Pt5YSi2 (space group Immm)
functional: r2SCAN meta-GGA
DOS at the Fermi level: 0.38 per eV per atom

I-WCu2S4 (space group I-42m), for T = 300 K
functional: r2SCAN+rVV10
phonon thermal conductivity: 7.2 W/(m K)
lattice thermal conductivity κl in the absence of isotopic disorder: 7.3 W/(m K)
lattice thermal conductivity of a polycrystal with 100 nm grains: 4.5 W/(m K)
phonon thermal diffusivity Dph: 4.1 mm²/s
CV: 1.75 MJ/(m³ K)
anharmonic phonon linewidth as a percentage of phonon frequency (weighted by heat capacity): 1.5

AuCu2Si (space group Pmm2)
functional: r2SCAN meta-GGA
CIELAB lightness L*: 84
a* value: 5
yellowness (b*): 10
colour coordinate C* (CIELAB): 11

BaAgGa2Sn (space group Imm2), 119Sn Mössbauer spectrum
functional: r2SCAN meta-GGA
Sn isomer shift δ (vs. CaSnO3 or SnO2): 2.12 mm/s
tin quadrupole splitting Δ: 1.02 mm/s
Vzz(Sn): -12.3 ×10²¹ V/m²
Sn-site field-gradient asymmetry parameter: 0.03

Ca2Ir2Al (space group Immm)
functional: r2SCAN meta-GGA
Vzz(Ca): -3.99 ×10²¹ V/m²
Ca-site field-gradient asymmetry parameter: 0.47
magnitude of CQ(Ca): 3.94 MHz
maximum calcium nuclear quadrupole resonance (NQR) frequency: 0.825 MHz
Vzz(Al): 5.06 ×10²¹ V/m²
Al-site field-gradient asymmetry parameter: 0.43

ScMgAg2F7 (space group Imm2), hole carriers
functional: HSE06 + SOC
remark: The holes are so heavy that they may hop rather than move in bands, which the calculation assumes
thermopower at 300 K for a doping level of 1e+18 cm⁻³: 786 μV K⁻¹
thermopower at 300 K for a doping level of 1e+19 cm⁻³: 587 μV K⁻¹
thermopower at 300 K for a doping level of 1e+20 cm⁻³: 389 μV K⁻¹
thermopower at 300 K for a doping level of 1e+21 cm⁻³: 191 μV K⁻¹

Mn6LuGe6 (space group P6/mmm)
functional: r2SCAN meta-GGA
maximum sphere-projected spin moment: 2.43 μ_B
total energy of the lowest non-AM ordering minus that of the lowest AM ordering: -187 meV per magnetic atom
experiment: ordered moment = 2.12 μB (for Mn, 2 K, neutron powder diffraction)

K2Ag2NpTe4 (space group C2/m)
functional: r2SCAN+rVV10
average electron effective mass: 4.10 m0

InSr2O3Br (space group P4/nmm)
functional: r2SCAN+rVV10 shifted to the HSE06 gap
static refractive index n(0): 1.90
optical permittivity ε_opt: 3.60
n(589 nm): 1.94
birefringence in the long-wavelength limit: 0.016
Δn(589 nm): 0.017
Abbe's number: 34

InNa2RbBr4 (space group P2/m)
functional: r2SCAN+rVV10
electron effective mass for density of states calculations: 1.1 m0
effective conduction band density of states (300 K): 2.9e+19 cm⁻³
energy of the next conduction band above the lowest one: 0.70 eV
mh*: 1.3 m0
valence-band density-of-states effective mass: 2.8 m0
effective valence band density of states (300 K): 1.2e+20 cm⁻³

Sr3BCNCl2 (space group Pnma), for T = 600 K
functional: r2SCAN meta-GGA
3rd-order/2nd-order force ratio in percent for thermal displacements with classical statistics: 25
percent of heat-carrying phonon scattering due to four-phonon processes: 30
wave-like tunneling share of κL in percent: 39

La2Zn4InAl3 (space group P-4m2)
functional: r2SCAN meta-GGA
ε2^inter(0.5 eV): 26
ε2^inter(0.75 eV): 24
ε2^inter(1 eV): 27
ε2^inter(1.25 eV): 31
ε2^inter(1.5 eV): 24
ε2^inter(2 eV): 27

La2BaGe2S8 (space group Cc)
functional: r2SCAN+rVV10
effective electron mass at 4° to the ab-plane normal: 0.74 m0
effective mass of electrons along the crystallographic b axis: 2.9 m0
electron effective mass in a direction tilted 4 degrees from the a axis: 3.5 m0

NpUK2S6 (space group P21/c)
functional: HSE06 hybrid DFT
computed lowest direct bandgap: 1.49 eV

Ru2PtO6 (space group P-3m1)
functional: r2SCAN meta-GGA
rms displacement of Pt along c at 298 K: 0.054 angstrom
rms vibrational amplitude of platinum in a direction perpendicular to c at 298 K: 0.046 angstrom
rms displacement of Ru along c at 298 K: 0.056 angstrom
rms vibrational amplitude of ruthenium in a direction perpendicular to c at 298 K: 0.048 angstrom
rms displacement of O along c at 298 K: 0.073 angstrom
rms vibrational amplitude of oxygen in a direction perpendicular to c at 298 K: 0.065 angstrom

TiScAs (space group P4/nmm)
functional: r2SCAN meta-GGA
N_3d(EF) of Sc in states/(eV·Sc atom): 1.08
N_3d(EF) of Ti in states/(eV·Ti atom): 1.01
N_4s(EF) of As in states/(eV·As atom): 0.005
N_4p(EF) of As in states/(eV·As atom): 0.039

anorpiment (As2S3), (0 1 1) slab, S-terminated, with S, As, As and S beneath, from the bulk band edges
functional: r2SCAN+rVV10
surface EA: 4.10 eV

WYB4 (space group Pbam), CB electrons
functional: HSE06 + SOC
thermopower at 600 K for a doping level of 1e+18 cm⁻³: -140 μV K⁻¹
thermopower at 600 K for a doping level of 1e+19 cm⁻³: -420 μV K⁻¹
thermopower at 600 K for a doping level of 1e+20 cm⁻³: -270 μV K⁻¹
thermopower at 600 K for a doping level of 1e+21 cm⁻³: -98 μV K⁻¹

CrSnSbO6 (space group P-31c)
functional: r2SCAN+U
Vzz(Cr): 0.38 ×10²¹ V/m²
Cr-site field-gradient asymmetry parameter: 0.01
magnitude of CQ(Cr): 1.36 MHz
maximum chromium nuclear quadrupole resonance (NQR) frequency: 0.682 MHz
Vzz(Sn): -0.70 ×10²¹ V/m²
Sn-site field-gradient asymmetry parameter: 0.00

N2H8MgF4 (space group P21/c)
functional: r2SCAN+rVV10
slope of Eg versus pressure: 121 meV/GPa
computed volumetric deformation potential of the energy gap: -6.11 eV
computed volume deformation potential of the minimum direct band gap: -6.11 eV
bulk modulus: 50.6 GPa

Mg3Ni5O8 (space group R-3m)
functional: r2SCAN meta-GGA
Weiss constant θ: -144 K

HoTlTe2 (space group R-3m)
functional: r2SCAN+rVV10 and r2SCAN
⟨ħω_LO⟩: 16 meV

PtMn5As2 (space group P4/nmm)
functional: r2SCAN+rVV10
enthalpy of formation: -0.45 eV per atom

SnMnCdCl6 (space group P-31c)
functional: r2SCAN+U+rVV10
magnetization M: 0.00 μB per atom

ScNiON (space group P4/mmm)
functional: r2SCAN meta-GGA
specific heat at constant volume at 298 K: 0.589 kJ/(kg K)

Sn4Ca (space group Cmcm)
functional: r2SCAN meta-GGA
Vzz(Ca): 0.42 ×10²¹ V/m²
Ca-site field-gradient asymmetry parameter: 0.90
magnitude of CQ(Ca): 0.418 MHz
maximum calcium nuclear quadrupole resonance (NQR) frequency: 0.082 MHz

amorphous 83SiO2–17CaO (mol%)
functional: r2SCAN+rVV10
remark: a learned potential made the glass
electronic dielectric constant: 2.32
zero-frequency dielectric constant: 5.35

Tl3Ti/Al2O3 interface
functional: r2SCAN with HSE06 band edges
remark: a learned potential made the glass; doubtful
Schottky barrier Φp: 4.468 eV

ordered GaSe0.75S0.25 (space group Pmc21), isolated sheet, 2-layer
functional: HSE06+D3
computed min. direct gap: 2.626 eV

CuZn3O9P2 (space group C2/m)
functional: r2SCAN meta-GGA
average electron effective mass: 16.00 m0

C10H8BF2N2 (space group P-1)
functional: r2SCAN+D3(BJ)
enthalpy of formation: -0.42 eV per atom

Tl5Fr4As (space group I4)
functional: r2SCAN meta-GGA
computed lowest direct bandgap: 0.67 eV
computed band gap with SOC: 0.36 eV
computed minimum vertical band gap in the presence of SOC: 0.57 eV